Calculated properties

| Compound | Space group | System | expt. | Functional | Calculated band gap E_g [eV] |
|---|---|---|---|---|---|
| SrBe3O4 | P-62c | - | - | GW (G₀W₀@r²SCAN) | 6.8 |
| Sr2NiPtO6 | C2/m | - | - | hybrid DFT (HSE06) | 0.6 |
| Ta3Sb | Pm-3m | - | Ta3Sb (Pm-3n): band gap = 0 eV (a metal, no gap) | hybrid DFT (HSE06) | 0.0 |
| Zr3TiC2Ge2 | P3m1 | - | - | HISS+SOC | 0.0 |
| tantalum(V) oxide | C2/m | -2% equibiaxial strain in (100) | unstrained Ta2O5 (Amm2): band gap = 4.0 eV (powder, diffuse reflectance) | HISS+SOC | 5.5 |
| Sc7Ta8N16 | R-3m | - | - | DFT (r2SCAN) | 0.0 |
| calcium silicon nitride | Pbca | with r2SCAN cell and atomic positions | optical gap = 4.16 eV (orthorhombic, approximate value, diffuse reflection spectrum) | HISS | 5.5 |
| BaNbSbO6 | Cm | - | - | hybrid DFT (HSE06) | 4.7 |
| thallium gallium telluride | I4/mcm | - | band gap = 0.84 eV (thermal gap from electrical transport) | hybrid DFT (HSE06) | 0.9 |
| HfNi6Si4 | P-6m2 | - | - | hybrid DFT (HSE06) | 0.0 |
| Y5AsTe4 | I4/mmm | - | - | r²SCAN+rVV10 | 0.0 |
| Sr8Ga3N8 | C2/m | - | - | hybrid DFT (HSE06) | 0.0 |
| Cd3HgS3Se(0 1 0) surface | Cm | 8.4 Å thin film | - | DFT (LDA) | 1.6 |
| YSc2Pd4In(10-10) surface | R-3m | 4.0 Å thin film | - | DFT (LDA) | 0.0 |
| LiCdPSe4 | I-4 | - | - | hybrid DFT (HSE06) | 2.8 |
| lanthanum ditelluride | C2/m | uniaxial strain ε = +1.5% along [100] | - | LDA+SOC | 0.5 |